DFT results

YRu$_2$GeSi in I4mm, No. 107; DFT (r2SCAN); mean Bader basin volume (Y) 15.1 Å³; mean Bader basin volume (Ru) 19.6 Å³; mean Bader basin volume (Ge) 17.4 Å³; mean Bader basin volume (Si) 13.7 Å³
Zr$_6$O$_{11}$ in Pmm2, No. 25, hole carriers; HSE06 with spin–orbit coupling; Seebeck coefficient at 300 K (doping 1e+18 per cm³) 547 μV/K; Seebeck coefficient at 300 K (doping 1e+19 per cm³) 349 μV/K; Seebeck coefficient at 300 K (doping 1e+20 per cm³) 152 μV/K; Seebeck coefficient at 300 K (doping 1e+21 per cm³) 27 μV/K
CsRuS2 in C2/m; r2SCAN+rVV10; energy above hull 66 meV/atom; cohesive energy 4.24 eV/atom; density 4.53 g/cm³
HgZnSeS in R3m; r2SCAN+rVV10; electron density of states mass 0.075 m_e; effective density of conduction states at 300 K 5.1e+17 per cm³; distance to the next conduction band 1.97 eV; hole mass 0.61 m_e; hole density of states mass 1.4 m_e; effective density of valence states at 300 K 4.1e+19 per cm³
Aurivillius-phase Bi$_2$W$_2$O$_9$ in Pbcn, No. 60; DFT (r2SCAN); electrons per atom (filled shells, Bi 6s) 1.8; band centre from the valence band top (filled shells, Bi 6s) -7.86 eV; electrons per atom (filled shells, Bi 6p) 1.3; band centre from the valence band top (filled shells, Bi 6p) -3.27 eV; electrons per atom (filled shells, W 5d) 3.1; band centre from the valence band top (filled shells, W 5d) -4.45 eV
Ca2Ag3F8 in C2/m; DFT (r2SCAN); plasma frequency 0.56 eV; rms Fermi velocity 0.52 ×10⁵ m/s; resistivity times mean free path 90.7 ×10⁻¹⁶ Ω m²; lowest plasma frequency 0.47 eV; highest plasma frequency 0.68 eV; resistivity times mean free path along best axis 69.5 ×10⁻¹⁶ Ω m²
Cs$_4$PtP$_2$S$_8$ in P-1, No. 2; r2SCAN+rVV10; shear modulus 8.4 GPa; Young's modulus 21.4 GPa; Poisson ratio 0.27; density 3.85 g/cm³; hydrostatic bulk modulus 14.7 GPa; universal anisotropy index 1.2
LaAlTeO$_6$ in P-31c, No. 163, n-type conduction; HSE06 with spin–orbit coupling; Seebeck coefficient at 300 K (doping 1e+18 per cm³) -432 μV/K; Seebeck coefficient at 300 K (doping 1e+19 per cm³) -240 μV/K; Seebeck coefficient at 300 K (doping 1e+20 per cm³) -91 μV/K; Seebeck coefficient at 300 K (doping 1e+21 per cm³) -28 μV/K
ilmenite-type MgGeO3 in R-3, O vacancy; r2SCAN with HSE06 band edges; zero phonon line (hole capture at charge +1) 3.14 eV; relaxation energy (hole capture at charge +1) 1.57 eV; mean phonon energy (hole capture at charge +1) 52 meV; lower bound on the Huang Rhys factor (hole capture at charge +1) 30.5; classical barrier to nonradiative capture (hole capture at charge +1) 0.39 eV; emission peak if radiative (hole capture at charge +1) 1.56 eV
delta-erbium(III) sulfide, using the r²SCAN-relaxed structure; r2SCANh (remark: 4f levels left out); calculated least direct gap 2.37 eV; vs experimental value: band gap = 2.58 eV (monoclinic, single crystal)
Sr2TeBrCl in C2/m; r2SCAN+rVV10; volume 38 Å³/atom
gallium phosphide, S$_{P}$ center; r2SCAN with HSE06 band edges; unpaired electrons (charge +1) 0.00; unpaired electrons (charge 0) 1
BaZn(CO$_3$)F$_2$ in P6$_3$/m, No. 176; DFT (r2SCAN); shear modulus 35.2 GPa; Young's modulus 90.4 GPa; Poisson ratio 0.29; density 4.99 g/cm³; hydrostatic bulk modulus 66.1 GPa; universal anisotropy index 0.25
zinc oxalate in P2$_1$/c, No. 14, n-type conduction; HSE06 with spin–orbit coupling; highest power factor over relaxation time (300 K) 23 ×10¹⁰ W/(m K² s); highest power factor over relaxation time (600 K) 36 ×10¹⁰ W/(m K² s); highest power factor over relaxation time (900 K) 40 ×10¹⁰ W/(m K² s)
SrTl$_2$ in P6$_3$/mmc, No. 194; DFT (r2SCAN); field gradient Vzz (Sr) 0.47 ×10²¹ V/m²; field gradient's asymmetry (Sr) 0.00; quadrupole coupling size (Sr) 3.44 MHz; highest NQR line (Sr) 0.573 MHz; field gradient Vzz (Tl) 9.39 ×10²¹ V/m²; field gradient's asymmetry (Tl) 0.00
ilmenite-type LiNbO3 in R-3, +1% biaxial strain in the (11-20) plane; optB88-vdW; volume 12 Å³/atom; vs experimental value: unstrained LiNbO3 (R-3): volume = 11.26 Å³/atom (diffraction)
CoFeGe2O6 in No. 15; r2SCAN+U shifted to the HSE06 gap; calculated onset above band gap 1.10 eV; onset of direct absorption at 10 per μm 4.66 eV; direct absorption at 589 nm 0.081 per μm; efficiency of an ideal solar cell 0.5 μm thick by direct absorption 5.6 %
AgAu in P4/mmm, No. 123, (3,3) superlattice; DFT (LDA); density of states within about 0.4 eV of the Fermi level 0.271 states/eV per atom
Na$_3$BiHg$_2$O$_6$ in C2/m, No. 12; DFT (r2SCAN); energy above hull 33 meV/atom; cohesive energy 3.08 eV/atom; density 7.88 g/cm³; formation energy with spin-orbit coupling -1.077 eV/atom
Cs$_3$HBr$_2$ in P-3m1, No. 164; r2SCAN+rVV10; mean electron effective mass 0.51 m_e
(10-4)-oriented ordered Ge$_{0.4375}$Si$_{0.5625}$ surface in P1, No. 1, Ge$_3$Si$_5$-terminated, with Ge$_4$Si$_4$ beneath; DFT (r2SCAN); work function 4.8 eV
MnRu$_2$Al$_3$ in P4/mmm, No. 123; DFT (r2SCAN); density 6.85 g/cm³; energy above competing phases 13 meV/atom; cohesive energy 5.08 eV/atom; states at Fermi level 0.26 per eV per atom
Tl$_2$CuF$_8$ in C2/m, No. 12; hybrid DFT (HSE06); calculated band gap 2.2 eV
FrPtH in Cmcm, No. 63; optB88-vdW; formation energy -0.3 eV/atom
Ba$_3$LaS$_4$ in P2/c, No. 13; hybrid DFT (HSE06); calculated band gap 0.0 eV
VNbW$_2$C$_2$ in Pm, No. 6; r2SCAN+rVV10; calculated band gap 0.0 eV
Sb2XeF12 in P21; r2SCAN+rVV10; mean Bader basin volume (Sb) 8.4 Å³; mean Bader basin volume (Xe) 30.2 Å³; mean Bader basin volume (F) 15.8 Å³
In2Sn in I4/mmm; DFT (r2SCAN); interband ε2 (0.5 eV) 111; interband ε2 (0.75 eV) 92; interband ε2 (1 eV) 76; interband ε2 (1.25 eV) 63; interband ε2 (1.5 eV) 37; interband ε2 (2 eV) 17
Nb$_3$WMo$_2$ in Cmmm, No. 65, Va$_{Nb}^{×}$ center (next to 6 Mo and 2 Nb), 24-atom simulation cell, with respect to the elemental phases; PET-OMat-S (machine-learned potential); formation energy 3.8 eV
BiInRuO$_6$ in P-31c, No. 163; DFT (r2SCAN); field gradient Vzz (O) -7.54 ×10²¹ V/m²; field gradient's asymmetry (O) 0.94; quadrupole coupling size (O) 4.66 MHz; highest NQR line (O) 1.25 MHz
Au$_2$SnSb in P6$_3$/mmc, No. 194; DFT (r2SCAN); spin polarisation of the current, negative for the minority spin 0.00 %; lowest plasma frequency of any direction 6.23 eV; highest plasma frequency of any direction 6.57 eV; resistivity times mean free path 12.0 10⁻¹⁶ Ω m²; resistivity times mean free path, along the best axis 11.6 10⁻¹⁶ Ω m²; resistivity times mean free path, along the worst axis 12.8 10⁻¹⁶ Ω m²
Cu$_{15}$GaB$_{16}$Se$_{16}$S$_{16}$ in P1, No. 1; r2SCANh; formation energy -0.3 eV/atom